First-principles data

Q: What does r²SCAN with HSE06 band edges give for a Cd-on-Zn antisite defect (Cd_Zn) in ordered Mg₀.₂₅Cd₀.₅Zn₀.₂₅O (Imma) (growth conditions giving the lowest defect formation energy)?
A: The formation energy with the Fermi level at midgap is 0.07 eV.

Q: What does DFT-r2SCAN give for AuPtLa (C2/m)?
A: The zz component of the La electric-field-gradient tensor in its principal axis system is 5.72 ×10²¹ V/m², the magnitude of the La quadrupole coupling constant is 28.5 MHz and the highest-frequency La NQR line is 6.02 MHz.

Task: estimate the DFT-r2SCAN result for Sc4FePt3 (P4/mmm).
Answer: formation energy per atom -1.0 eV per atom

Task: estimate the r²SCAN+rVV10 result for CsAt (Pm3̄m).
Answer: density of states effective mass for electrons 0.24 m_0, effective conduction band density of states (300 K) 3e+18 cm^-3, energy of the next conduction band above the lowest one 0.53 eV, mh* 0.91 m_0, effective hole mass for density of states calculations 2.9 m_0 and valence band effective density of states Nv at room temperature 1.2e+20 cm^-3

Task: estimate the DFT-r2SCAN result for AlZnAgF₆ (P3̄1c).
Answer: stiffness coefficient c11 124 GPa, stiffness coefficient c12 75.7 GPa, stiffness coefficient c13 42.6 GPa, stiffness coefficient c33 53.6 GPa, stiffness coefficient c44 15.5 GPa and stiffness coefficient c15 6.7 GPa

Task: estimate the DFT-r2SCAN result for Ca3La2Ir2 (C2/m).
Answer: density of electronic states at εF 0.40 per eV per atom

Task: estimate the DFT-r2SCAN result for MgBaSi (Pnma).
Answer: bulk/shear modulus ratio 1.54, compressional wave velocity 4.13 km s⁻¹, transverse elastic wave velocity vt 2.43 km s⁻¹, average sound velocity 2.70 km s⁻¹, ΘD 265 K and κph,min 0.54 W/(m K)

Q: What does DFT-r2SCAN give for Ag₄Sc (I4/m)?
A: The stiffness coefficient c16 is -12.3 GPa.

Task: estimate the DFT-r2SCAN result for Al₂Cu₃ (R3̄m).
Answer: interband contribution to ε2 at 3 eV 16 and interband contribution to ε2 at 5 eV 7.0

Q: What does DFT-r2SCAN give for Ag₃SeS (C2/m)?
A: The bulk resistivity times mean free path along the axis where the product is largest is 162 ×10⁻¹⁶ Ω m².

Q: What does r²SCAN+rVV10 with HSE06 band edges give for a Sn-on-S antisite defect (Sn_S) in SnHfS₃ (Pnma) (Wyckoff position 4c at (0.17, 0.25, 0.49)) (remark: further charges may be stable)?
A: The emission linewidth at room temperature for hole capture by the +1 charge state is 0.37 eV.

Task: estimate the DFT-HSE06 result for Ta₇IrHf₄Ba₆Tl₆O₃₆ (P3m1).
Answer: calculated energy gap 2.7 eV

Q: What does HISS give for PuSi (Pnma)?
A: The V/N is 23 Å3/atom.
When PuSi (Pnma) is measured, the volume is 21.85 Å³/atom (diffraction).

Task: estimate the SOGGA result for SiO₂ (Ama2).
Answer: calculated direct band gap 5.674 eV
As measured, SiO2 (P42/mnm) has an optical gap of 8.75 eV (single crystal, 290 K, optical absorption threshold).

Task: estimate the PBEsol+SOC result for a slab cut parallel to the (001) plane of MnSi₂ (around 15 angstroms thick, outermost silicon swapped out for gold).
Answer: work function Φ 4.9 eV

Q: What does PET-OMAD-S (machine-learned potential) give for RuWSiGe₃ (Cm)?
A: The lowest q = 0 optical phonon frequency ν_opt (minus sign if imaginary) is 111.5 cm-1.